| Compound | Symmetry | Case | Theory | Remark | Result | expt. |
|---|---|---|---|---|---|---|
| rhombohedral Ga3Al5Sb7As | R3m, No. 160 | - | PBEsol+D3(BJ) | doubtful: it includes the strain energy of another functional's geometry | E_form -0.08 eV per atom | - |
| clinopyroxene ZnSiO3 | - | Zn 2p core electrons, reference: zinc, in space group 194 | r2SCAN meta-GGA | - | binding energy with respect to the top of the valence band 1019.77 eV; core-electron binding energy shift (ΔCEBE) -2.03 eV; initial-state contribution to the core-level shift -4.62 eV; screening contribution to the core-level shift 2.59 eV | - |
| SiC (110) [F-43m] on a Cr2O3 (01-12) [R-3c] substrate | - | - | r2SCAN+rVV10 | - | work of separation per unit area 1.67 J/m²; smallest cross-interface atomic separation 1.57 Å; interface dipole Δ 1.58 eV | - |
| monoclinic RuPSe | P21/c, No. 14 | - | r2SCAN + SOC | - | SOC-induced valence-band spin splitting 0.00 meV; VB spin-splitting coefficient α 0.00 eV Å; spin splitting ΔCB 0.00 meV; linear spin-splitting coefficient of the conduction band 0.00 eV Å | - |
| orthorhombic MnPdO4 | P21212, No. 18 | - | HSE06 hybrid DFT | - | average volume per atom 9.6 Å3/atom | - |
| monoclinic BaAuGa11 | C2/m, No. 12 | - | r2SCAN meta-GGA | - | reflectance at a wavelength of 450 nm 80 %; reflectance at a wavelength of 550 nm 80 %; reflectance at a wavelength of 633 nm 80 %; reflectance at a wavelength of 650 nm 80 % | - |
| Na8TiAs4 | Fd-3m | - | r2SCAN + SOC | - | SO split-off energy 0.12 eV; SOC-induced valence-band spin splitting 0.00 meV; VB spin-splitting coefficient α 0.00 eV Å; spin splitting ΔCB 0.00 meV; linear spin-splitting coefficient of the conduction band 0.00 eV Å | - |
| monoclinic Rb2CeSnS4 | P2/m, No. 10 | - | r2SCAN+rVV10 | - | formation energy relative to the convex hull 63 meV per atom; crystal binding energy relative to isolated atoms 4.21 eV per atom; calculated density 4.08 g/cc; formation energy E_f calculated with spin–orbit coupling (SOC) -1.487 eV per atom | - |
| Ba2Bi | P4/nmm | - | r2SCAN+rVV10 | - | formation energy relative to the convex hull 25 meV per atom; crystal binding energy relative to isolated atoms 3.34 eV per atom; calculated density 6.06 g/cc; formation energy E_f calculated with spin–orbit coupling (SOC) -0.987 eV per atom | - |
| NdS (100) [Fm-3m] on a HfRu (100) [Pm-3m] substrate | - | - | r2SCAN+rVV10 | - | work of separation per unit area 2.47 J/m²; smallest cross-interface atomic separation 2.37 Å; Φ(NdS) − Φ(HfRu) -1.73 eV | - |
| rock salt RbH | - | - | r2SCAN+rVV10 | - | calculated E_gap 3.24 eV | optical gap = 4.91 eV (at an unstated temperature, by optical transmission) |
| tetragonal Sc5HfLi4 | P4/mmm, No. 123 | using the Sc5HfCu4 cell parameters | r2SCAN+rVV10 | - | DOS near EF (about ±0.2 eV) 1.171 states/eV per atom | - |
| orthorhombic YIrSi | Pnma, No. 62 | - | r2SCAN meta-GGA | - | yttrium 4d density of states at the Fermi energy per eV per yttrium atom 0.38; iridium 5d density of states at the Fermi energy per eV per iridium atom 0.30; silicon 3p density of states at the Fermi energy per eV per silicon atom 0.21 | - |
| monoclinic Cu3MnO4 | Cc, No. 9 | - | r2SCAN+U | - | E_form -1.05 eV per atom | - |
| LaV0.25Fe0.75O3 | Pnma, No. 62 | randomly mixed alloy | HSE06 hybrid DFT | - | calculated E_gap 2.19 eV | - |
| SrIr2GeSi | P4/nmm | - | r2SCAN meta-GGA | - | unscreened Drude plasma frequency ħω_p 3.89 eV; smallest eigenvalue of the unscreened plasma frequency tensor 1.84 eV; energy of the lowest-lying plasmon 17.08 eV; −ε1/ε2 at 633 nm 0.44; solar absorptance of an opaque sample 42 %; visible light transmittance of a 10 nm film 33 % | - |